Table 3. Electron affinity of some elements
Element	EA (eV)
bromine (Br)	3.36
krypton (Kr)	unbound
rubidium (Rb)	0.49
strontium (Sr)	0.052